Task: estimate the r²SCAN+rVV10 result for TlAgInBr₅ (space group C2/c).
Answer: theoretical band gap Eg 2.16 eV

Task: estimate the HSE06 result for HgTi2Br6 (space group C2/m).
Answer: theoretical band gap Eg 1.89 eV

Q: What does HSE06 give for Rb2NaHoF6 (space group Fm-3m) (remark: 4f levels left out)?
A: The theoretical band gap Eg is 8.85 eV.

Q: What does HSE06 give for Ca₃Al₂Ge₃O₁₂ (space group I4₁/acd)?
A: The theoretical band gap Eg is 5.41 eV.
In experiments on Ca3Al2Ge3O12 (garnet, Ia-3d), the optical gap is 6.0 eV (approximate, absorption edge near 210 nm, diffuse reflectance).

Q: What does HSE06 give for tetragonal Ba₂YCu₃O₆?
A: The theoretical band gap Eg is 2.34 eV.
Experimentally, Ba2YCu3O6 (P4/mmm) has an optical gap of 1.5 eV (single crystal, 300 K, approximate absorption edge, reflectance-derived optical conductivity).

Task: estimate the r2SCAN result for FeCo3Ge (space group R3m).
Answer: theoretical band gap Eg 0.00 eV

Task: estimate the evGW0@r²SCAN result for Ga6AlAs7 (space group I-4m2).
Answer: theoretical band gap Eg 1.61 eV

Task: estimate the HISS result for orthorhombic ZnSiN₂ (+1% biaxial strain in the (001) plane).
Answer: theoretical band gap Eg 5.60 eV

Q: What does HSE06 give for Rh₂Pd₂Pt (space group Cmcm)?
A: The theoretical band gap Eg is 0.00 eV.

Task: estimate the HSE06 result for Gd₄GaSbS₉ (space group Aea2).
Answer: theoretical band gap Eg 3.11 eV
In the lab, Gd4GaSbS9 (Aea2) shows a band gap of 2.41 eV (orthorhombic).

Q: What does HSE06 give for Li₂SrSnO₄ (space group I4̄2m)?
A: The theoretical band gap Eg is 4.52 eV.

Q: What does HSE06 give for perovskite BiInO₃ (space group Pna2₁)?
A: The theoretical band gap Eg is 4.17 eV.

Q: What does rev-vdW-DF2 give for GaSb₃S₃Te₃ (space group Pm) (-1.5% uniaxial strain along [010])?
A: The theoretical band gap Eg is 0.00 eV.

Task: estimate the HSE06 result for Ca₃Ga₆BiSb₂ (space group C2/m).
Answer: theoretical band gap Eg 0.00 eV

Task: estimate the HSE06 result for Sr₄BiTe₂Br (space group I4/mmm).
Answer: theoretical band gap Eg 1.57 eV

Task: estimate the HSE12 result for the LaCuS₂(112̄0) surface (space group P3m1) (8.1 Å film).
Answer: theoretical band gap Eg 2.89 eV

Q: What does HSE06 give for HfTe₆Cl₆ (space group Pbcm)?
A: The theoretical band gap Eg is 1.85 eV.

Task: estimate the HSE06 result for YSc₃S₄ (space group Cmmm).
Answer: theoretical band gap Eg 0.00 eV

Q: What does HSE06 give for Li2AcRhH8 (space group P-3m1)?
A: The theoretical band gap Eg is 2.90 eV.

Task: estimate the r2SCAN result for YRu₂Cu₂C (space group P4/mmm).
Answer: theoretical band gap Eg 0.00 eV

Task: estimate the r²SCAN+rVV10 result for PdSnTe₄ (space group P2/m).
Answer: theoretical band gap Eg 0.00 eV

Task: estimate the HSE06 result for BaEuI₂Br₂ (space group P2/c).
Answer: theoretical band gap Eg 3.68 eV

Task: estimate the HSE06 result for BiNbO₄ (space group Cm).
Answer: theoretical band gap Eg 3.92 eV
When BiNbO4 (phase not stated) is measured, the band gap is 2.6 eV.

Q: What does PBEsol give for Hf₃ZrTi₂Au₃Cu₃ (space group Cmm2) (-1.2% uniaxial strain along [001])?
A: The theoretical band gap Eg is 0.00 eV.

Task: estimate the HSE06 result for ZnCo₁₆Ge₇O₃₂ (space group Cm).
Answer: theoretical band gap Eg 1.48 eV

Q: What does HSE06 give for Ge₃Sn₂SeTe₄ (space group Imm2)?
A: The theoretical band gap Eg is 0.26 eV.

Task: estimate the HSE06 result for K₃Sm₃HfS₈ (space group R3̄m) (remark: 4f levels left out).
Answer: theoretical band gap Eg 2.79 eV

Task: estimate the HSE06 result for PbGdAgS3 (space group C2/m).
Answer: theoretical band gap Eg 1.99 eV

Task: estimate the HISS+SOC result for In₈N₇Sb (space group P4̄m2) (remark: doubtful: the gap is so narrow that the bands may be crossed or inverted).
Answer: theoretical band gap Eg 0.11 eV

Q: What does HSE06 give for MnO (space group I4̄m2)?
A: The theoretical band gap Eg is 1.75 eV.
In the lab, MnO (Fm-3m) shows a band gap of 3.6 eV.

Q: What does TASK give for Fe₃Al₂Si (space group P3̄m1) (+2% biaxial strain in the (0001) plane)?
A: The theoretical band gap Eg is 0.00 eV.

Task: estimate the r²SCAN+SOC result for Cd₄Hg₂STe₅ (space group P3m1) (-1% biaxial strain in the (0001) plane).
Answer: theoretical band gap Eg 0.00 eV